We ran r2SCAN+rVV10 with HSE06 band edges on Cu-site Mg in BaCuScTe2Se (No. 63) (remark: further charges may be stable) and found that its donor level (+/0) above Ev is 1.00 eV and its donor level (+/0) below Ec is 0.02 eV.

We ran vdW-DF-cx on CoPtPd2Si5 (No. 156) (remark: doubtful: it includes the strain energy of another functional's geometry) and found that its ΔHf is -0.3 eV atom⁻¹.

When PbSn (No. 53) is calculated with hybrid DFT (HSE06), the volume per atom is 38 Å3/atom.

We ran optB86b-vdW on ordered SnSe0.8S0.2 (No. 166) and found that its crystallographic density Dx is 5.86 g cm⁻³, its ΔE vs. competing phases is 14 meV/atom and its electronic density of states at the Fermi level N(EF) is 0.01 per eV per atom.

We ran r2SCAN+rVV10 on CaYBi (I4/mmm) and found that its B0 is 42 GPa.

We ran DFT (r2SCAN) on Nb4InC2N (P-6m2) and found that its principal EFG component Vzz at the In site is -23.5 ×10²¹ V/m², its EFG asymmetry parameter η at the In site is 0.00, its In quadrupolar coupling constant CQ (absolute value) is 438 MHz, its frequency of the uppermost In NQR line is 73.1 MHz, its principal EFG component Vzz at the C site is 0.34 ×10²¹ V/m² and its EFG asymmetry parameter η at the C site is 0.00.

We ran hybrid DFT (HSE06) on YGaCO (No. 186) and found that its minimum optical phonon frequency ω_min at the Γ point (imaginary modes negative) is 88.68 cm^-1.

We ran DFT (r2SCAN) on 2H-SiC (P63mc) and found that its net spin moment is 0.0 μB/atom.

We ran r2SCAN + spin-orbit coupling on electron carriers in ZnSnAsP (No. 9) (remark: The undoped crystal's own electrons and holes change the coefficient by 10 μV/K or more up to 10¹⁸ per cm³ at 900 K, and the second set's often at heavier doping and lower temperature too. Those values hang on the gap, and on giving electrons and holes the same relaxation time. r2SCAN usually makes a gap too narrow. HSE06 gives these bands a gap of 1.14 eV) and found that its absolute Seebeck coefficient S(T = 900 K) at doping level N = 1e+18 cm⁻³ is -369 μV/K, its absolute Seebeck coefficient S(T = 900 K) at doping level N = 1e+19 cm⁻³ is -237 μV/K and its absolute Seebeck coefficient S(T = 900 K) at doping level N = 1e+20 cm⁻³ is -187 μV/K.

We ran DFT (r2SCAN) on Hf3Ni2Cu (No. 65) and found that its volume per atom is 16 Å3/atom.

When C17H11NdO11 (No. 2) is calculated with r2SCAN+rVV10, the bulk modulus divided by modulus of rigidity is 1.73, the vl is 4.03 km/s, the sound velocity vT (shear mode) is 2.30 km/s, the vm is 2.56 km/s, the Debye temperature is 356 K and the κph,min is 1.1 W/mK.

We ran PBE0 on an oxygen–silicon divacancy in sinoite (Si2N2O) and found that its metastable donor level (+/0) above Ev is 1.84 eV.

We ran r2SCAN+U on InAlCrF6 (No. 5) and found that its Curie–Weiss θ is 0.66 K.

When Rb2CdZn2O4 (No. 12) is calculated with N12-SX, the computed Eg^dir is 2.583 eV.

We ran DFT (r2SCAN) on GeO (No. 19) (temp. 600 K) and found that its lattice thermal conductivity is 1.5 W/mK, its lattice thermal conductivity κl in the absence of isotopic disorder is 1.5 W/mK, its lattice thermal conductivity of a polycrystal with 100 nm grains is 1.3 W/mK, its phononic thermal diffusivity is 0.58 mm²/s, its constant-volume volumetric heat capacity ρc_v is 2.55 MJ/(m³ K) and its heat-capacity-weighted anharmonic phonon linewidth as a percentage of frequency is 6.4.

We ran r2SCAN with HSE06 band edges on P-site O in CdP2 (No. 33) (Wyckoff position 4a (0.01, 0.73, 0.15)) and found that its donor level (+/0) above Ev is 1.01 eV, its donor level (+/0) below Ec is 1.10 eV, its acceptor level (0/−) above Ev is 1.02 eV and its acceptor level (0/−) below Ec is 1.09 eV.

When Ru2Pt2Ni5 (No. 12) is calculated with DFT (r2SCAN), the net spin moment is 0.6 μB/atom.

When Ru7IrO16 (No. 71) is calculated with DFT (r2SCAN), the density of electronic states at εF is 0.35 per eV per atom.

When SbS glass (atomic ratio Sb:S = 50:50) is calculated with r2SCAN+rVV10 (remark: a learned potential made the glass), the harmonic phonon specific heat at 100 K is 0.214 J g⁻¹ K⁻¹, the harmonic phonon specific heat at 150 K is 0.259 J g⁻¹ K⁻¹, the harmonic phonon specific heat at 200 K is 0.283 J g⁻¹ K⁻¹, the harmonic phonon specific heat at 250 K is 0.296 J g⁻¹ K⁻¹, the harmonic phonon specific heat at 300 K is 0.304 J g⁻¹ K⁻¹ and the harmonic phonon specific heat at 400 K is 0.312 J g⁻¹ K⁻¹.

We ran r2SCAN+U on Co3Mn(PO4)4 (Pm) and found that its B0 is 62 GPa.

We ran r2SCAN with HSE06 band edges on Cu-site Co in AgCuS (No. 62) and found that its photoluminescence linewidth at 300 K for recombination of a conduction-band electron with the defect in charge state +1 is 0.22 eV.

Experiment gives YNiSi3 (Cmmm) a Debye temperature of 466 K (orthorhombic Cmmm, single crystal, calorimetric, thermal relaxation calorimetry). When YNiSi3 (No. 65) is calculated with MS2, the longitudinal elastic wave velocity is 7.27 km/s, the transverse acoustic velocity is 4.39 km/s and the Debye temperature is 571 K.

We ran r2SCAN with HSE06 band edges on Li on Cd's site in Cu4CdZnSn2S8 (P-42m) and found that its acceptor level (0/−) above Ev is 0.06 eV and its acceptor level (0/−) below Ec is 1.07 eV.

When α-quartz-type BPO4 is calculated with DFT (r2SCAN) (remark: signs depend on the cell's orientation), the ionic contribution to the clamped EO tensor element r11 is -0.06 pm/V and the ionic contribution to the clamped EO tensor element r41 is -0.08 pm/V.

We ran r2SCAN+rVV10 on TlUTiTe5 (No. 51) and found that its net spin moment is 0.0 μB/atom.

When Cd3Mg2S4Te (R3m) is calculated with DFT (r2SCAN) (remark: without LO-TO splitting), the ω_max(Γ) is 378 cm^-1.

When KCd2Cl5 (No. 63) is calculated with r2SCAN+rVV10, the volume per atom is 26 Å3/atom.

When Mg4AuIn2 (I4/mmm) is calculated with PBEsol + spin-orbit coupling, the resistivity ρa at T = 300 K is 7.3 micro-ohm cm and the resistivity ρc at T = 300 K is 14 micro-ohm cm.

When SrRuSn4 (No. 140) is calculated with DFT (r2SCAN), the B0 is 52 GPa.

We ran hybrid DFT (HSE06) on Li2BaSiS4 (No. 121) and found that its computed smallest direct band-gap energy Eg,dir is 3.71 eV and its computed band gap with SOC is 3.71 eV.

When CoPd4Ni2Ag (No. 99) is calculated with PBEsol+DMFT, the highest long-lived on-site d-electron moment in the paramagnetic (PM) phase is 1.866 μ_B and the max. instantaneous d moment is 1.992 μ_B.

When KNaReH9 (No. 62) is calculated with DFT (r2SCAN), the mean vibrational wavenumber of the K sublattice is 108 cm^-1, the mean vibrational wavenumber of the Na sublattice is 141 cm^-1, the mean vibrational wavenumber of the Re sublattice is 124 cm^-1 and the mean vibrational wavenumber of the H sublattice is 1168 cm^-1.